crystal & space group & system & expt. & method & remark & result \\
\hline
CsSmMgCl6 & P312 & - & - & r2SCAN+rVV10 & - & energy of formation -2.46 eV/atom \\
PdS$_2$ & C2/m & - & - & r2SCAN+rVV10 & - & layer thickness between outermost nuclei 1.52 Å; layer spacing in the crystal 3.73 Å; shortest contact between layers 3.11 Å \\
ScSb$_2$O$_4$Cl & P4/mmm & - & - & HSE06 hybrid DFT & - & volume 14.6 Å³/atom \\
Sb2Se3 & P21/m & - & Sb2Se3 (Pnma): volume = 27.09 Å³/atom (diffraction) & LAK & - & volume 32.1 Å³/atom \\
cubic Rb3Bi & Fm-3m & - & - & HISS+SOC & - & calculated smallest direct gap 0.328 eV \\
Pb$_2$PdCl$_6$ & P2$_1$/c & electrons as charge carriers & - & r2SCAN with spin–orbit coupling & The undoped crystal's own electrons and holes change the coefficient by 10 μV/K or more up to 10¹⁸ per cm³ at 900 K, and the second set's often at heavier doping and lower temperature too. Those values hang on the gap, and on giving electrons and holes the same relaxation time. r2SCAN usually makes a gap too narrow. HSE06 gives these bands a gap of 2.83 eV; The electrons are so heavy that they may hop rather than move in bands, which the calculation assumes & Seebeck coefficient at 300 K (doping 1e+18 per cm³) -741 μV/K; Seebeck coefficient at 300 K (doping 1e+19 per cm³) -542 μV/K; Seebeck coefficient at 300 K (doping 1e+20 per cm³) -344 μV/K; Seebeck coefficient at 300 K (doping 1e+21 per cm³) -148 μV/K \\
ABW-type LiZnPO$_4$·H$_2$O & - & valence-band holes & - & HSE06 with spin–orbit coupling & The holes are so heavy that they may hop rather than move in bands, which the calculation assumes & highest power factor over relaxation time (300 K) 6.4 ×10¹⁰ W/(m K² s); highest power factor over relaxation time (600 K) 6.1 ×10¹⁰ W/(m K² s); highest power factor over relaxation time (900 K) 6.2 ×10¹⁰ W/(m K² s) \\
Tl$_2$ZrF$_6$ & P-3m1 & (10-10) face, 15.8 Å thick layer & - & HSE06 hybrid DFT & - & surface electron affinity 1.72 eV \\
YOF & Pnma & - & - & r2SCAN meta-GGA & - & bulk modulus 129 GPa \\
Sc$_3$AsSe$_3$ & Pm-3m & temperature: 300 & - & HSE06 hybrid DFT & - & lattice thermal conductivity along c at 300 K by the Boltzmann equation in HSE06 6.99 W/(m K) \\
Zr3Ge & P42/n & (100) surface, ending in Zr over Ge and Zr & - & r2SCAN meta-GGA & - & tensile surface stress averaged over directions 2.0 N/m \\
Sc$_3$RuIr$_2$ & P-3m1 & - & - & r2SCAN meta-GGA & - & plasma frequency 5.94 eV; rms Fermi velocity 7.65 ×10⁵ m/s; resistivity times mean free path 11.4 ×10⁻¹⁶ Ω m²; lowest plasma frequency 5.88 eV; highest plasma frequency 5.97 eV; resistivity times mean free path along best axis 11.3 ×10⁻¹⁶ Ω m² \\
Ge3Si2 & I41/amd & - & - & DFT (PBEsol) & - & lowest optical phonon at the zone centre (negative if imaginary) 64.54 cm⁻¹ \\
Ba2AgIn3Sn4 & P-4m2 & - & - & r2SCAN meta-GGA & - & colour CIELAB (L*) 80; colour CIELAB (a*) 2; colour CIELAB (b*) -2; colour CIELAB (C*) 2 \\
FeCo$_5$Ni$_2$ & I4/mmm & (100) face, 6.9 Å thick layer & - & HSE06 hybrid DFT & - & net moment 1.82 μB/atom \\
La2Pt3Al9 & C2/c & - & - & r2SCAN meta-GGA & metallic, and in good metals electrons carry most of the heat & bulk over shear modulus 1.58; longitudinal sound speed 5.41 km/s; transverse sound speed 3.17 km/s; mean sound speed 3.51 km/s; Debye temperature 401 K; minimum lattice thermal conductivity 0.96 W/(m K) \\
MgHg$_2$CdTe$_4$ & I-42m & Hg-on-Cd antisite defect, defect formation energy minimized over growth conditions & - & r2SCAN+rVV10 with HSE06 band edges & - & formation energy with Fermi level in mid gap 0.01 eV \\
Mo$_2$Se$_3$S & P-6m2 & (0001) face, terminated by Se over Mo, Se and S, from the bulk band edges & - & HSE06 hybrid DFT & - & surface ionization energy 5.45 eV \\
Gd$_3$NbO$_7$ & C222$_1$ & - & - & r2SCAN meta-GGA & - & energy above hull 0.0 meV/atom; cohesive energy 7.05 eV/atom; density 7.40 g/cm³ \\
CuNiO3 & R-3 & - & - & r2SCAN meta-GGA & - & shear modulus 72 GPa; Young's modulus 194 GPa \\
SrSi2-type BaSi$_2$ & - & ε_[001] = +1%, uniaxial & BaSi2 (orthorhombic, Pnma): highest zone-centre phonon = 486 cm⁻¹ (film, Raman microscopy) & SevenNet-l3i5 (machine-learned potential) & without LO-TO splitting & top optical phonon 234 cm-1 \\
MnFe3O5 & Cmcm & - & - & HSE06 hybrid DFT & - & sizes of the largest moments within atomic spheres (Mn) 4.16 μB; sizes of the largest moments within atomic spheres (Fe) 3.96 μB; sizes of the largest moments within atomic spheres (O) 0.24 μB \\
HfTi$_2$Re & Immm & - & - & MS0 & - & density of states within about 0.2 eV of the Fermi level 0.923 states/eV per atom; mean Fermi velocity 2.962 10⁵ m/s \\
R-3m CdCl$_2$ (0001) grown on R-3c NaNO$_3$ (0001) & - & - & - & r2SCAN+rVV10 with HSE06 band edges & - & valence offset (film less substrate) -0.789 eV; conduction offset (film less substrate) -1.06 eV \\